Simulation summary

[r2SCAN] stannite SnHgCu2Se4 (I-42m): N(EF) = 0.008 per eV per atom
[r2SCAN] SrN2 (P4_2/mnm): dNN(N–N) = 1.25 angstrom, first-neighbor distance r(Sr–N) = 2.46 angstrom
[r2SCAN] SrRu2O6 (P63/mcm): Vzz at the Sr nucleus = -4.02 ×10²¹ V/m², (Vxx − Vyy)/Vzz at the Sr site = 0.00, magnitude of the Sr quadrupole coupling constant = 29.6 MHz, highest nuclear quadrupole resonance frequency of strontium = 4.94 MHz, Vzz at the Ru nucleus = 4.84 ×10²¹ V/m², (Vxx − Vyy)/Vzz at the Ru site = 0.00
[r2SCAN with HSE06 band edges] Al3InAs4 (P-43m), vanadium incorporated on the In sublattice: number of singly occupied orbitals in the +1 charge state = 1, number of singly occupied orbitals in the 0 charge state = 2, number of singly occupied orbitals in the -1 charge state = 3
[HSE06 + spin-orbit coupling] KPO3NH3 (P21/c), holes (remark: The holes are so heavy that they may hop rather than move in bands, which the calculation assumes): thermoelectric power at 300 K and a carrier density of 1e+18 cm⁻³ = 797 uV/K, thermoelectric power at 300 K and a carrier density of 1e+19 cm⁻³ = 599 uV/K, thermoelectric power at 300 K and a carrier density of 1e+20 cm⁻³ = 401 uV/K, thermoelectric power at 300 K and a carrier density of 1e+21 cm⁻³ = 208 uV/K
[PET-OMat-S (machine-learned potential)] BaO3 (Aea2), (010) surface, 10.7 Å film: γ_surf = 0.36 J m⁻²
[r2SCAN] LaPd2Al3 (P6/mmm): L* value = 77, CIELAB a* (+ red, − green) = -1, CIELAB b* = 7, colour coordinate C* (CIELAB) = 7
[r2SCAN] GaFeMnCr (F-43m): Drude plasma frequency = 2.92 eV, root-mean-square Fermi velocity = 2.57 ×10⁵ m/s, product of resistivity and mean free path = 17.7 ×10⁻¹⁶ Ω m², current spin polarization = 87 %
[r2SCAN+rVV10 with HSE06 band edges] PbI2/phosphorene vdW heterojunction (remark: this method failed a lab check: barrier for holes): barrier height for holes going from phosphorene to PbI2 = 1.409 eV
[r2SCAN] Li3ReH8 (I-42m): calculated lowest direct bandgap = 3.15 eV, calculated energy gap including spin-orbit interaction = 3.14 eV
[r2SCAN + spin-orbit coupling] ThBa3Se7 (Imm2) (remark: The undoped crystal's own electrons and holes change the coefficient by 10 μV/K or more up to 10¹⁹ per cm³ at 900 K, and the second set's often at heavier doping and lower temperature too. Those values hang on the gap, and on giving electrons and holes the same relaxation time. r2SCAN usually makes a gap too narrow. HSE06 gives these bands a gap of 1.72 eV): undoped electrical conductivity over relaxation time along the a axis at 600 K = 0.00053 ×10¹⁸ per Ω m s, undoped electrical conductivity over relaxation time along the a axis at 900 K = 0.043 ×10¹⁸ per Ω m s, σb/τ (undoped, 600 K) = 4.9e-05 ×10¹⁸ per Ω m s, σb/τ (undoped, 900 K) = 0.0026 ×10¹⁸ per Ω m s, intrinsic σ/τ along c at 600 K = 7e-05 ×10¹⁸ per Ω m s, intrinsic σ/τ along c at 900 K = 0.0045 ×10¹⁸ per Ω m s
[HSE06] Al6NiRh3 (Amm2), at 8 GPa: density of states within about 0.2 eV of the Fermi energy = 0.337 states/eV per atom
[r2SCAN] SrCu4In2 (I4/mcm): heat of formation = -0.19 eV per atom
[r2SCAN+rVV10 with HSE06 band edges] Ta (110)/rhombohedral oxyfluoride-structured YOF (0001) interface: electron Schottky barrier = 2.59 eV
[r2SCAN] BeAs2 (C2/c): dimensionless Fröhlich hole–phonon coupling constant = 0.017, hole polaron binding energy = 0.88 meV, hole effective mass including the polaron correction = 0.25 m₀, average LO phonon energy = 53 meV
[HSE06 + spin-orbit coupling] Pt4Ti2HfSb4 (I-42m), valence-band holes: thermoelectric power at 300 K and a carrier density of 1e+18 cm⁻³ = 595 uV/K, thermoelectric power at 300 K and a carrier density of 1e+19 cm⁻³ = 398 uV/K, thermoelectric power at 300 K and a carrier density of 1e+20 cm⁻³ = 210 uV/K, thermoelectric power at 300 K and a carrier density of 1e+21 cm⁻³ = 84 uV/K
[LDA] TaScN2O (Pmc2_1): hole eff. mass (directional harmonic avg.) = 0.664 m₀
[MACE-MPA-0 (machine-learned potential)] GaInS2Se (Cm): bulk modulus K = 26 GPa
[r2SCAN] KEuPdO3 (C2/m): heat of formation = -1.94 eV per atom
[r2SCAN] Pd2RbCsO4 (Amm2): magnitude of the Rb quadrupole coupling constant = 8.66 MHz, highest nuclear quadrupole resonance frequency of rubidium = 4.57 MHz
[DD-RSH-CAM] AlGa2N3 (P-4m2), neutral vacant Ga site (Vac_Ga) (site 2 of 3), 48-atom cell: calculated largest spacing between adjacent energy levels near the Fermi level = 1.164 eV, calculated energy gap between occupied and unoccupied states = 0.000 eV, total magnetic moment per cell = 1 μ_B, maximum site-projected spin moment = 0.223 μ_B; vs measured: AlGa2N3 (alloy, P63mc): band gap = 4.09 eV (film, photoluminescence peak)
[r2SCAN] VTiGeC (P6_3mc): Vzz at the C nucleus = 0.03 ×10²¹ V/m²
[HSE06] amorphous Ta2O5, P on O's site (remark: this method missed its lab check; a learned potential made the glass; only 2 of 6 sites gave a value): standard deviation over sites of the vertical charge transition level above the VBM, charge +1 to 0 = 0.10 eV
[r2SCAN] ThLa2S5 (Pnma): electronic contribution to the dielectric constant = 7.12, phonon contribution to the static permittivity = 12.8, index of refraction = 2.67, birefringence δ = 0.029, R (below Eg) = 0.207, clamped-ion polarisability = 31.3 Å³ per formula unit